Simulation summary

1. antiperovskite Mn3PtN (space group Pm-3m), (310) surface: DFT-r2SCAN work function φ 3.99 eV
2. hexagonal Mn-Ag-Ga compound MnAgGa (space group P6₃/mmc): PET-OMat-S (machine-learned potential) heat of formation 0.08 eV/atom
3. tetragonal Fe₃AlSiGe (space group P4/nmm): PET-OMat-S (machine-learned potential) heat of formation -0.29 eV/atom
4. hexagonal ScInS₂ (scandium indium sulfide) (space group P6₃/mmc), -4.5% (0001) biaxial strain, out-of-plane dimension fixed: DFT-HSE06 lowest optical phonon frequency at Γ (imaginary shown as negative) 35.60 cm^-1
5. rhombohedral CaZrP₂ (calcium zirconium phosphide) (space group R-3m): DFT-r2SCAN 4d-projected electron count per Zr site in the occupied bands 2.8, 3p-projected electron count per P site in the occupied bands 4.3, EF-referenced center of mass of the occupied P 3p partial DOS -2.41 eV
6. monoclinic K₂BaUTe₄ (potassium barium uranium telluride) (space group P2/m): r2SCAN+rVV10 distance between the nearest uranium and tellurium atoms 3.04 Å, distance between the nearest barium and tellurium atoms 3.42 Å, distance between the nearest potassium and tellurium atoms 3.43 Å
7. tetragonal KCa₂LaF₈ (potassium calcium lanthanum fluoride) (space group P4/mmm): DFT-r2SCAN G 35 GPa, E 91 GPa
8. triclinic RuAsSe (space group P-1): r2SCAN+rVV10 net magnetic moment μ 0.00 Bohr magnetons per atom
9. tetragonal LiIn₃P₂S₂ (space group P-4m2): DFT-r2SCAN mean atomic volume 24.3 A^3/atom
10. cubic Mg-Pt-Cu compound MgPtCu₄ (space group F-43m): DFT-r2SCAN interband part of Im ε(ω) at a photon energy of 0.5 eV 84, interband part of Im ε(ω) at a photon energy of 0.75 eV 53, interband part of Im ε(ω) at a photon energy of 1 eV 30, interband part of Im ε(ω) at a photon energy of 1.25 eV 24, interband part of Im ε(ω) at a photon energy of 1.5 eV 23, interband part of Im ε(ω) at a photon energy of 2 eV 22
11. hexagonal Hg₃AsSe₄Br (space group P6₃mc): r2SCAN+rVV10 shifted to the HSE06 gap theoretical absorption threshold measured from the band-gap energy 0.28 eV, direct absorption onset at α = 10 μm⁻¹ 2.56 eV, α at 589 nm (direct transitions only) 0.00 per μm, maximum theoretical PV efficiency for a 0.5-micrometer-thick absorber (direct absorption only) 15.7 %
12. orthorhombic In₃SbTe₂ (space group Immm), (001) surface plane, top layer Te, then In: r2SCAN+rVV10 mean of the two principal surface stresses (tension positive) 0.7 N/m
13. orthorhombic Y₄PtS₂ (yttrium platinum sulfide) (space group Cmcm): DFT-r2SCAN Vzz at the S nucleus -0.23 ×10²¹ V/m², EFG asymmetry parameter η at the S site 0.08, unsigned quadrupole coupling constant (QCC) of S 0.393 MHz, highest S NQR frequency 0.197 MHz
14. SrGa₄O₇(100) with a lithium orthotantalate (001) overlayer: r2SCAN+rVV10 ideal work of separation 1.79 J/m2, smallest cross-interface atomic separation 1.85 Å, potential step due to the interface dipole -1.44 eV
15. monoclinic Y₂MgZrO₆ (yttrium magnesium zirconium oxide) (space group P2₁/c), hole-type charge carriers: r2SCAN + SOC absolute Seebeck coefficient S(T = 300 K) at doping level N = 1e+18 cm⁻³ 662 μV/K, absolute Seebeck coefficient S(T = 300 K) at doping level N = 1e+19 cm⁻³ 465 μV/K, absolute Seebeck coefficient S(T = 300 K) at doping level N = 1e+20 cm⁻³ 274 μV/K, absolute Seebeck coefficient S(T = 300 K) at doping level N = 1e+21 cm⁻³ 120 μV/K
16. monoclinic SrAg₂SnSe₂S₂ (space group C2): HSE06 + SOC undoped Seebeck coefficient at 600 K in the density-of-states scattering model -322 μV/K, undoped Seebeck coefficient at 900 K in the density-of-states scattering model -207 μV/K
17. aragonite-type EuCO₃: DFT-r2SCAN energy above hull (E_hull) 0.0 meV atom⁻¹, cohesive energy 6.06 eV/atom, density 5.49 g/cm³
18. H-type La₂Si₂O₇ (space group P-1), uniaxially strained by -1.6% along [010]: MACE-MPA-0 (machine-learned potential) mean atomic volume 13.5 A^3/atom [expt.: unstrained La2Si2O7 (P-1): volume = 13.17 Å³/atom (diffraction)]
19. tetragonal La₃Ta₂P₂N₄ (space group I4/mmm): DFT-r2SCAN average Bader volume of La 19.2 Å³, average Bader volume of Ta 12.9 Å³, average Bader volume of P 26.8 Å³, average Bader volume of N 13.5 Å³
20. trigonal As₂Se₃ (space group P-3m1), +2.4% equibiaxial strain in (0001): HSE06+D3 out-of-plane strain normal to (0001) -1.603 %
21. tetragonal K₂MnAuBr₆ (potassium manganese gold bromide) (space group I4/m): r2SCAN+U+rVV10 site-projected magnetic moment of Mn 4.39 μB, site-projected magnetic moment of Au -0.33 μB
22. Na4Sc3NpS8 (space group R-3m): DFT-r2SCAN distance between the nearest scandium and sulfur atoms 2.62 Å, distance between the nearest neptunium and sulfur atoms 2.75 Å, distance between the nearest sodium and sulfur atoms 2.80 Å
23. orthorhombic CaMgGe (calcium magnesium germanide) (space group Pnma): HSE06 + SOC S_undoped(900 K) -29 μV/K
24. tetragonal Cr-Mn-Ru compound Cr₂MnRu (space group P4mm): DFT-r2SCAN Vzz at the Mn nucleus -0.08 ×10²¹ V/m², EFG asymmetry parameter η at the Mn site 0.00, unsigned quadrupole coupling constant (QCC) of Mn 0.671 MHz, highest Mn NQR frequency 0.201 MHz, Vzz at the Ru nucleus -3.77 ×10²¹ V/m², EFG asymmetry parameter η at the Ru site 0.00